Computed values

When SrRaSTe [R3m, rhombohedral] (+2% strain applied along the [0001] axis) is calculated with PBEsol, the mean atomic volume is 35.5 A^3/atom.
When Cd5SSe3Te [R3m, rhombohedral] (at 2 GPa) is calculated with WC, the mean atomic volume is 27.8 A^3/atom.
When C6H12N2O4 [P-1, triclinic] is calculated with HSE06+D3, the mean atomic volume is 8.1 A^3/atom. Measurements on it find a volume of 8.17 Å³/atom (120 K, diffraction).
We ran r2SCAN on Pt4Ni7Ge [Cm, monoclinic] and found that its mean atomic volume is 12.6 A^3/atom.
We ran r2SCAN on Zn3IrCa [P4/nmm, tetragonal] and found that its mean atomic volume is 19.2 A^3/atom.
We ran r2SCAN+U on NiZn2Rb3F9 [P-3m1, trigonal] and found that its mean atomic volume is 13.7 A^3/atom.
We ran r2SCAN on Pd12Y4P [Im-3m, cubic] and found that its mean atomic volume is 17.2 A^3/atom.
We ran r2SCAN on Rh5TaMg2B2 [P4/mbm, tetragonal] and found that its mean atomic volume is 13.3 A^3/atom.
We ran r2SCAN on HfTe4 [P21/m, monoclinic] and found that its mean atomic volume is 35.5 A^3/atom.
When GaIn8 [I4/mmm, tetragonal] is calculated with r2SCAN, the mean atomic volume is 25.3 A^3/atom.
We ran r2SCAN+rVV10 on Sm2KSb3Se8 [Pnma, orthorhombic] and found that its mean atomic volume is 27.1 A^3/atom.
When Ru6Nb2B [Fm-3m, cubic] is calculated with r2SCAN, the mean atomic volume is 13.7 A^3/atom.